DFT results

## Zr3N4 (space group C2/m, #12)
HSE06 results
calculated smallest direct gap: 1.754 eV
experiment: Zr3N4 (cubic (c-Zr3N4), I-43d): band gap 1.6 eV

## Cs2KHTe2O8 (space group C2/m)
evGW0@r²SCAN results
calculated smallest direct gap: 6.615 eV

## Mg2Cd3Te5 (100) (space group C2, #5), 20.4 Å thick film
PBEsol results
calculated smallest direct gap: 1.052 eV
experiment: Cd0.6Mg0.4Te (alloy, F-43m): band gap 2.35 eV (film, 5 K)

## rhombohedral InSe, -0.8% uniaxial deformation along [11-20]
mTASK results
remark: doubtful: the run may have ended in a false, metastable or unconverged electronic or spin state
calculated smallest direct gap: 1.705 eV
experiment: unstrained InSe (rhombohedral, R3m): smallest direct gap 1.35 eV

## CsRbGeCl4 (space group I4mm, #107), +2% strain along the [110] axis, no transverse cell relaxation
GLLB-SC results
calculated smallest direct gap: 2.872 eV

## Te2P2Se (space group R-3m), on the lattice of Te2As2Se
MGGAC results
calculated smallest direct gap: 0.814 eV

## In3PSb2 (010) (space group Cm, #8), 20.1 Å thick film
HSE06 results
calculated smallest direct gap: 0.810 eV

## PbGe2Br6 (space group C2/m, #12)
mTASK results
calculated smallest direct gap: 3.599 eV

## Cs2SnCl2Br2 (space group I4/mmm, #139)
mBEEF results
calculated smallest direct gap: 1.961 eV

## SrInP (100) (space group P4/nmm, #129), 4.3 Å thick film
HSE06 results
calculated smallest direct gap: 0.651 eV

## Zn5S4Te (space group P3m1, #156), -3% uniaxial deformation along [1-100]
HSE06 results
calculated smallest direct gap: 0.872 eV
energy relative to the unstrained cell: 5.298 meV/atom
uniaxial stress, positive in tension: -2.580 GPa

## Mg4ZnS4Se (space group R3m, #160)
AM05 results
calculated smallest direct gap: 2.231 eV

## InGa6P7 (space group R3m), at 4 GPa
HISS results
calculated smallest direct gap: 2.472 eV

## Li2SiO3 (space group Cmc21)
HSE06@PBE results
calculated smallest direct gap: 7.521 eV

## Na2TiF6 (space group P-62m)
HSE06 results
calculated smallest direct gap: 6.044 eV

## La2Br4ICl (space group Amm2, #38), strained +2.4% in shear between [010] and [100]
HSE06 results
calculated smallest direct gap: 3.422 eV